First-principles data

Q: What does PBEsol+DMFT give for LiRuS3 (R-3)?
A: The electronic heat capacity coefficient γ is 6.815 mJ/(mol K²).

Q: What does PBEsol give for Ca2MgCd3Sb4 (Cm, #8)?
A: The mean linear thermal expansion coefficient at 300 K is 14.41 10⁻⁶/K, the mean Grüneisen parameter at 300 K is 1.331, the heat capacity at constant pressure at 300 K is 245.9 J/(mol K) and the entropy at 298.15 K is 431.9 J/(mol K).

Task: estimate the r²SCAN result for Lu2CoB6 (Pbam, #55).
Answer: energy above hull 0.0 meV/atom, cohesive energy 6.30 eV/atom, states at Fermi level 0.21 per eV per atom, unenhanced Sommerfeld coefficient 4.32 mJ/(mol K²) and density 8.93 g/cm³

Task: estimate the r2SCAN+rVV10, harmonic, at constant volume result for Pt3Te8 (R-3).
Answer: harmonic heat capacity at 298 K by r2SCAN 268 J/(mol K)

Task: estimate the r2SCAN+U result for Ni2Te3O8 (C2/c, #15).
Answer: vibrational entropy (50 K) 22 J/(mol K), vibrational entropy (100 K) 74 J/(mol K), vibrational entropy (200 K) 183 J/(mol K), vibrational entropy (298 K) 276 J/(mol K), vibrational entropy (600 K) 472 J/(mol K) and vibrational entropy (1000 K) 629 J/(mol K)
When it is measured, the standard entropy is 293.3 J/(mol K) (powder, 298.15 K, relaxation calorimetry).

Q: What does PBEsol+DMFT give for TaMo3S7Se (P3m1, #156)?
A: The electronic heat capacity coefficient γ is 6.01 mJ/(mol K²).

Task: estimate the r²SCAN result for Ag2GaS3 (Imm2, #44).
Answer: energy above hull 75 meV/atom, cohesive energy 3.29 eV/atom, states at Fermi level 0.48 per eV per atom, unenhanced Sommerfeld coefficient 6.84 mJ/(mol K²) and density 4.83 g/cm³

Q: What does r2SCAN+U give for LiMnF4·H2O (Pnma, #62)?
A: The isochoric heat capacity (50 K) is 24.3 J/(mol K), the isochoric heat capacity (100 K) is 72.0 J/(mol K), the isochoric heat capacity (200 K) is 131.4 J/(mol K), the isochoric heat capacity (298 K) is 160.2 J/(mol K), the isochoric heat capacity (600 K) is 190.8 J/(mol K) and the isochoric heat capacity (1000 K) is 202.5 J/(mol K).